At the r2SCAN level, Sc2SnTe in R-3m shows a ρ of 5.41 g/cm^3, an energy above the lowest-energy combination of other phases of 38 meV/atom, a cohesion energy of 4.39 eV per atom and a N(EF) of 0.19 per eV per atom. According to DD-RSH-CAM, the H_i defect in Cd2TeSe in I-42d, No. 122 has an ε(+1/-1) − Ev of 1.67 eV and an Ec − ε(+1/-1) of 0.21 eV. At the HSE06 level, Al2SiO in I-42d, No. 122 shows a computed energy gap of 0.0 eV. According to LDA, BiAs7S12 in Pm, No. 6 (ε_biax = +1.6% in the (010) plane, all other strains zero) has a computed energy gap of 0.8 eV. When BaTiO3 (R3m) is measured, the highest zone-centre phonon is 522 cm⁻¹ (single crystal, Raman scattering). At the r2SCAN level, rhombohedral BaTiO3 in R3m (remark: without LO-TO splitting) shows a highest-frequency Γ mode without LO–TO splitting of 541 cm-1. At the PBE0 level, the (V_O + C_Al) complex in corundum (alumina) (remark: C_Al–v_O(-1) can rearrange into a lower defect; C_Al–v_O can rearrange into a lower defect) shows an Eb (positive = bound) for (C_Al–V_O)^{-1} from C_Al^{-1} + V_O^{0} of 2.51 eV. At the PBEsol level, Ti2SiGeO8 in I-4m2, No. 119 shows a volume per atom of 10 Å³ per atom. At the r2SCAN level, the (221) facet of Cu3Au-type Ni3Pt shows a surface energy σ of 2.1 J/m^2. According to TASK, the (001) facet of IrSbTe in P213, No. 198 (12.8 Å thick layer) has a computed energy gap of 0.6 eV. According to r2SCAN, Ce4TiO4Se4 in C2/m, No. 12 has a Ti magnetic moment of 0.28 Bohr magnetons. According to r2SCAN with HSE06 band edges, the F_O defect in Sc4In2O9 in P-3c1, No. 165 (Wyckoff position 6f (0.31, 0, 0.25)) has a number of unpaired electrons in the +1 charge state of 0.00, a number of unpaired electrons in the 0 charge state of 1 and a number of unpaired electrons in the -1 charge state of 0.00. According to PET-OMat-S (machine-learned potential), Ru2NiAl2 in I4mm, No. 107 (-2.4% axial strain in the [001] direction) has an E_strained − E_unstrained of 3.498 meV/atom and a uniaxial stress (+ tensile, − compressive) of -3.560 GPa.